Calculations on TaZr₄Ca₃N₈ (space group R3̄m) with r2SCAN, from the optical spectrum yield a plasma frequency of the Drude term of 4.70 eV.
With r²SCAN, we obtain for CaNaF₄ (space group C2/m) a magnetic moment of 0.17 μ_B/atom.
With HSE, we obtain for scheelite-type NbEuO₄ a calculated bandgap of 3.37 eV. As measured, NbEuO4 (monoclinic fergusonite, C2/c) has a band gap of 4.73 eV (powder, UV-vis diffuse reflectance).
Calculations on CuNb4C2S4 (space group P3m1) with r2SCAN+rVV10 yield a Cu 3d PDOS at E_F (states/eV/Cu atom) of 0.11, a Nb 4d PDOS at E_F (states/eV/Nb atom) of 0.47, a C 2p PDOS at E_F (states/eV/C atom) of 0.094 and a S 3p PDOS at E_F (states/eV/S atom) of 0.20.